With r²SCAN, we obtain for VNi₁₅Sn₄ in No. 123 a shear modulus of elasticity of 93 GPa and a Young's modulus of 241 GPa. Calculations on BiSnSbO₆ in No. 149 with r²SCAN yield a B/G ratio of 2.21, a vl of 5.64 km s⁻¹, a transverse speed of sound of 2.99 km s⁻¹, an average acoustic velocity of 3.35 km s⁻¹, a Debye characteristic temperature of 416 K and a glass limit of κ_lat of 1.1 W/m-K. With the study of doping limits (r2SCAN, against HSE06's band edges), we obtain for MgZnO₂ in No. 156 an n-type pinning energy below the CBM of -1.18 eV, a p-type doping limit relative to the valence band maximum of 0.32 eV and a doping limit (lesser of n-type and p-type) of -1.18 eV. With r2SCAN+U, we obtain for Cr9O14 in R32 a B0 of 191 GPa. With r²SCAN, we obtain for LaAg₂Zn₃ in No. 191 an unscreened plasma frequency of 5.1 eV, a Fermi-surface rms of the electron group velocity of 0.64 ×10⁶ m/s, a spin-summed Fermi-level DOS of 0.46 per eV per atom, an electron–phonon coupling constant λ of 0.59, an electron-phonon coupling parameter for transport of 0.56 and a phonon energy at which the cumulative transport electron-phonon coupling reaches half its total of 9.1 meV. Calculations on BaGa₂Te₄ in No. 66 with r2SCAN+rVV10 yield a first moment of the normalized barium partial phonon density of states of 76 cm-1, a first moment of the normalized gallium partial phonon density of states of 160 cm-1 and a first moment of the normalized tellurium partial phonon density of states of 98 cm-1. Calculations on TiO₂ (100) [P4₂/mnm]/CaTe (100) [Fm3̄m] with r2SCAN+rVV10 yield a work of separation (WoS) of 0.802 J/m2, a shortest interfacial contact distance of 2.29 Å and an interface dipole of 0.701 eV. With r2SCAN+U, we obtain for brownmillerite Sr₂MnGaO₅ an energy above the convex hull of 0.0 meV atom⁻¹ and a theoretical density of 5.25 g/cm^3. Calculations on C16H13NO4S in P-1 with r2SCAN+rVV10 yield an energy above the convex hull of 225 meV atom⁻¹, an E_coh of 5.15 eV atom⁻¹ and a theoretical density of 1.56 g/cm^3. Calculations on BaFe2C2 in I4/mmm with AM05 yield an atomic volume of 14 Å³/atom. Calculations on electrons in Sr(BrO3)2·H2O in C2/c with r2SCAN+SOC yield a (S²σ/τ)_max at T = 300 K of 14 ×10¹⁰ W/(m K² s), a (S²σ/τ)_max at T = 600 K of 27 ×10¹⁰ W/(m K² s) and a (S²σ/τ)_max at T = 900 K of 35 ×10¹⁰ W/(m K² s). Calculations on MgSc₂GeN₄ in No. 121 (keeping the MgSc₂SiN₄ lattice) with PBEsol yield a min. optical phonon freq. at Γ (imag. as negative) of 227.3 cm-1, a mean electronic dielectric constant ε∞ of 6.002, a long-wavelength index of refraction (isotropic average) of 2.450 and a refractive index difference ne − no of 0.028. With HSE06, we obtain for EuSiF₆ in No. 166 a calculated minimum direct band gap of 4.67 eV. Calculations on a Hᵢ center in Hg₂As₃Br in No. 15 (Δμ at the growth limit of lowest defect ΔHf) with r2SCAN+rVV10 with HSE06 band edges yield a ΔHf (EF = E_VBM + Eg/2) of 1.20 eV. Calculations on ZnSe in Fm-3m (at 2 GPa) with rSCAN yield an atomic volume of 18 Å³/atom. In the lab, ZnSe (F-43m) at ambient pressure shows a volume of 22.55 Å³/atom (diffraction). Calculations on Bi2O3 in Pnma (no spin) with r²SCAN yield a formation energy of -1.2 eV atom⁻¹. In the lab, Bi2O3 (P21/c) shows a formation enthalpy of -573.9 kJ/mol.